{"compound": "Cu2HfZr", "space_group": "P1, No. 1", "method": "r²SCAN, quasi-harmonic to first order, at constant pressure, with the electrons' part, if any", "C_p(300 K) from r2SCAN [J/(mol K)]": 99.6}
{"compound": "Tb4Bi3", "space_group": "I-43d", "method": "r²SCAN+rVV10, quasi-harmonic to first order, at constant pressure, with the electrons' part, if any", "C_p(300 K) from r2SCAN [J/(mol K)]": 178.5}
{"compound": "AlNi6W", "space_group": "P4/mmm, No. 123", "method": "r²SCAN, quasi-harmonic to first order, at constant pressure, with the electrons' part, if any", "C_p(300 K) from r2SCAN [J/(mol K)]": 191.2}
{"compound": "Hf8In4N5", "space_group": "R-3m", "method": "r²SCAN, quasi-harmonic to first order, at constant pressure, with the electrons' part, if any", "C_p(300 K) from r2SCAN [J/(mol K)]": 379}
{"compound": "Cu2SiSe2S", "space_group": "Cmc21", "method": "r²SCAN+rVV10, quasi-harmonic to first order, at constant pressure, with the electrons' part, if any", "C_p(300 K) from r2SCAN [J/(mol K)]": 137.4}
{"compound": "CeNi", "space_group": "Cmcm, No. 63", "method": "r²SCAN, quasi-harmonic to first order, at constant pressure, with the electrons' part, if any", "C_p(300 K) from r2SCAN [J/(mol K)]": 51.8}
{"compound": "B4Co4LaTh", "space_group": "P4/mmm, No. 123", "method": "r²SCAN, quasi-harmonic to first order, at constant pressure, with the electrons' part, if any", "C_p(300 K) from r2SCAN [J/(mol K)]": 200}
{"compound": "HfNi3Ge2", "space_group": "C2/m", "method": "r²SCAN, quasi-harmonic to first order, at constant pressure, with the electrons' part, if any", "C_p(300 K) from r2SCAN [J/(mol K)]": 144.0}
{"compound": "Ga4Ni4Y3", "space_group": "Immm, No. 71", "method": "r²SCAN, quasi-harmonic to first order, at constant pressure, with the electrons' part, if any", "C_p(300 K) from r2SCAN [J/(mol K)]": 274}
{"compound": "AsIn4P3", "space_group": "Amm2, No. 38", "method": "r²SCAN, quasi-harmonic to first order, at constant pressure, with the electrons' part, if any", "C_p(300 K) from r2SCAN [J/(mol K)]": 184.0}
{"compound": "Cs2Li2O4Ti", "space_group": "P-1, No. 2", "method": "r²SCAN, quasi-harmonic to first order, at constant pressure, with the electrons' part, if any", "C_p(300 K) from r2SCAN [J/(mol K)]": 183.6}
{"compound": "AsCsS3", "space_group": "C2/m, No. 12", "method": "r²SCAN+rVV10, quasi-harmonic to first order, at constant pressure, with the electrons' part, if any", "C_p(300 K) from r2SCAN [J/(mol K)]": 119.0}
{"compound": "MgAl2O4 spinel", "space_group": "Fd-3m", "method": "r²SCAN, quasi-harmonic to first order, at constant pressure, with the electrons' part, if any", "C_p(300 K) from r2SCAN [J/(mol K)]": 116.2, "observed": "heat capacity 115.9 J/(mol K) (298.15 K, evaluated compilation)"}
{"compound": "L12 CoPt3", "method": "r²SCAN, quasi-harmonic to first order, at constant pressure, with the electrons' part, if any", "C_p(300 K) from r2SCAN [J/(mol K)]": 100.4}
{"compound": "GaO4Ru", "space_group": "P21/c, No. 14", "method": "r²SCAN, quasi-harmonic to first order, at constant pressure, with the electrons' part, if any", "C_p(300 K) from r2SCAN [J/(mol K)]": 111.0}
{"compound": "B4Co2Mn", "space_group": "Immm, No. 71", "method": "r²SCAN, quasi-harmonic to first order, at constant pressure, with the electrons' part, if any", "C_p(300 K) from r2SCAN [J/(mol K)]": 123.9}